DFT results

With GGA-PBEsol, we obtain for Pd2PtCd2O8 (C2/m, no. 12) a theoretical smallest direct gap of 1.134 eV.

Calculations on Ag2Al2STeSe2 (C2, no. 5) with r2SCAN+D4 yield a theoretical smallest direct gap of 1.816 eV.

Calculations on Ga4AlBN6 (R3) (at 6 GPa) with r2SCAN+D4 yield a theoretical smallest direct gap of 3.447 eV.

With GGA-PBEsol, we obtain for LiTlS (P3m1, no. 156) ([0001], [1-100] shear strain component = +3.38%) a theoretical smallest direct gap of 1.725 eV.

With GW (G₀W₀@HSE06), we obtain for cesium hexafluoroiodate(V) (R-3, no. 148) ((10-10) biaxial strain, ε = -2%) a theoretical smallest direct gap of 7.334 eV.

With HSE, we obtain for Pt8SeS7 (P1) (-0.8% uniaxial strain along [010]) a theoretical smallest direct gap of 1.272 eV, an energy relative to the unstrained cell of 0.526 meV/atom and a uniaxial stress, positive in tension of -1.176 GPa.

With r2SCAN+D3(BJ), we obtain for SeF6 (Im-3m) (at 6 GPa) a theoretical smallest direct gap of 4.907 eV.

With HSE, we obtain for MgHg2Zn2Se5(100) surface (I-4m2, no. 119) (thickness t = 8.3 Å) a theoretical smallest direct gap of 1.978 eV.

With rVV10, we obtain for C5H8Te3 (C2/c, no. 15) a theoretical smallest direct gap of 0.824 eV.

With HSE, we obtain for TlHCl (I4/mmm, no. 139) a theoretical smallest direct gap of 4.365 eV.

With HSE06+D3, we obtain for CdI2-type silicon(IV) sulfide ((0001) biaxial strain, ε = -1.5%) a theoretical smallest direct gap of 2.973 eV, an energy relative to the unstrained cell of 6.938 meV/atom and a mean in-plane stress, positive in tension of -4.131 GPa.

With DD-r2SCANH, we obtain for Ga2AlN3 (P3m1, no. 156) (+1% uniaxial deformation along [0001]) a theoretical smallest direct gap of 4.049 eV. As measured, Ga2AlN3 (alloy, P63mc) has a band gap of 4.09 eV (film, photoluminescence peak).

Calculations on HP-bismuth sesquioxide ((0001) biaxial strain, ε = +0.8%) with r2SCAN0+SOC yield a theoretical smallest direct gap of 3.715 eV, an energy relative to the unstrained cell of 0.695 meV/atom and a mean in-plane stress, positive in tension of 0.872 GPa. In the lab, unstrained Bi2O3 (β, tetragonal, P-421c) shows a band gap of 2.58 eV.

With HSE, we obtain for MgCd2HgSe4 (I-42m, no. 121) ((001) biaxial strain, ε = -2.4%) a theoretical smallest direct gap of 1.540 eV, an energy relative to the unstrained cell of 4.905 meV/atom and a mean in-plane stress, positive in tension of -1.172 GPa.

Calculations on Mg3STe2 (Imm2, no. 44) with HSE yield a theoretical smallest direct gap of 2.934 eV.

With LDA, we obtain for POF (P2_1, no. 4) (+2.4% uniaxial deformation along [001]) a theoretical smallest direct gap of 4.088 eV.

Calculations on Al2TeSe2 (P1) (on the lattice of Ga2TeSe2) with HSE12 yield a theoretical smallest direct gap of 3.311 eV.

Calculations on CdHgS2 (I-42d) with HISS+SOC yield a theoretical smallest direct gap of 1.626 eV.

Calculations on α-aluminum orthoarsenate ((0001) biaxial strain, ε = +1.5%) with HSE yield a theoretical smallest direct gap of 6.321 eV.

Calculations on Mg3ZnSi2O8 (Cm) with RS-DDH yield a theoretical smallest direct gap of 7.066 eV.

With LDA (VWN), we obtain for BaBiSbO6 (P312, no. 149) a theoretical smallest direct gap of 1.933 eV.

With rVV10, we obtain for SnPt2S2Se4 (C2) a theoretical smallest direct gap of 0.346 eV.

Calculations on CsO3Br(11-20) surface (R3m, no. 160) (thickness t = 9.7 Å) with GGA-PBEsol yield a theoretical smallest direct gap of 4.204 eV.

With HSE06@PBE, we obtain for lithium zinc nitride (F-43m, no. 216) (+0.5% uniaxial deformation along [111]) a theoretical smallest direct gap of 1.904 eV. As measured, unstrained LiZnN (F-43m) has a band gap of 1.98 eV (photoacoustic spectroscopy).

Calculations on a 2D sheet of CdSn5O6 (biaxial strain ε_∥ = +1.6%) with WC yield a theoretical smallest direct gap of 1.685 eV.

Calculations on Al6GaP3As4 (R3m, no. 160) with PBE0 yield a theoretical smallest direct gap of 3.240 eV.

Calculations on SrMgC4 (Cmmm, no. 65) with HSE12 yield a theoretical smallest direct gap of 4.174 eV.

With GW (G₀W₀@HSE06), we obtain for kesterite Ag2ZnSnTe4 a theoretical smallest direct gap of 0.980 eV.

Calculations on Rb2ZrClBr5 (I4mm) with r²SCAN yield a theoretical smallest direct gap of 3.102 eV.

With DSH, we obtain for HfSSe (P21/m) a theoretical smallest direct gap of 1.775 eV.

With r²SCAN, we obtain for SrZnBiF (P4/nmm, no. 129) ((001) biaxial strain, ε = +0.5%) (remark: doubtful: the gap is so narrow that the bands may be crossed or inverted) a theoretical smallest direct gap of 0.055 eV.

Calculations on SiIBr2 (C2/m) with rev-vdW-DF2 yield a theoretical smallest direct gap of 3.167 eV.